Calculated properties

K2AgAs (Cmcm)
functional: r2SCAN+rVV10
formation enthalpy: -0.49 eV per atom

B1 Cu1 La1 O4 (P$\bar{6}$)
functional: r²SCAN
calculated energy gap: 1.34 eV

La3 Sb2 Te4 (Pmmn)
functional: r²SCAN
V/N: 31.9 A^3/atom

r-boron nitride (R3m), 2D slab, 4 layers
functional: vdW-DF2
cleavage energy: 0.44 J m-2

rock-salt BaTe (Fm-3m), -2% biaxial strain in the (110) plane
functional: mBJ
remark: doubtful
conduction-band effective mass: 0.42 m₀

Zr-Zn compound ZrZn (Pm$\bar{3}$m)
functional: PET-OMAD-S (machine-learned potential)
V/N: 17.8 A^3/atom
experimental value: volume = 18.56 Å³/atom (diffraction)

RhVO4 (Cm)
functional: r²SCAN
crystallographic density D$_{x}$: 5.94 g/cm³
cohesion energy: 5.41 eV per atom

rhombohedral sodium azide
functional: r²SCAN
ion-clamped dielectric constant (r²SCAN): 2.27
experimental value: electronic permittivity = 2.2

Fe$_{3}$CuBe$_{2}$Si$_{2}$ (iron copper beryllium silicide) (P$\bar{4}$m2)
functional: r²SCAN
crystallographic density D$_{x}$: 6.30 g/cm³
energy above the convex hull of competing phases: 67 meV/atom
cohesion energy: 4.51 eV per atom
total density of states (TDOS) at E$_{F}$: 0.30 per eV per atom

P1 Sb1 Sn1 Zn1 (I2$_{1}$2$_{1}$2$_{1}$)
functional: MACE-MPA-0+D3(BJ) (machine-learned potential)
G$_{H}$: 19.68 GPa
E$_{VRH}$: 53.45 GPa
Poisson's ratio (Voigt–Reuss–Hill average): 0.358
v$_{L}$ (polycrystal): 4.091 km/s
transverse acoustic velocity v$_{T}$ in polycrystalline form: 1.925 km/s
Θ$_{D}$ (elastic): 216.8 K

LiCuAl2 (P4/mmm)
functional: r²SCAN
hyperbolic bandwidth: 0.00 eV
chroma √(a*² + b*²): 4
CIELAB lightness: 88
a* value: 2
yellowness (b*): 3
lowest plasma energy ħω_p over all polarisations: 7.18 eV

cubic spinel zinc silicate
functional: GGA-PBEsol
remark: without LO-TO splitting
highest optical phonon frequency at Γ: 804 1/cm

ordered Mg$_{0.5}$Cd$_{0.5}$Cl$_{2}$, 2D slab, +4% uniaxial strain in its plane, at right angles to a shortest lattice vector
functional: PBE+D4+SOC
ionisation energy: 7.82 eV

CaSn2F6 (Pnnm)
functional: GGA-PBE
crystallographic density D$_{x}$: 2.80 g/cm³
energy above the convex hull of competing phases: 22 meV/atom
cohesion energy: 4.48 eV per atom

Na3 P1 S2 Se2 (Fmm2)
functional: r²SCAN
optical dielectric constant: 4.35

ZrO(ClO2)2 (C2)
functional: r²SCAN
net magnetic moment μ: 0.00 μB per atom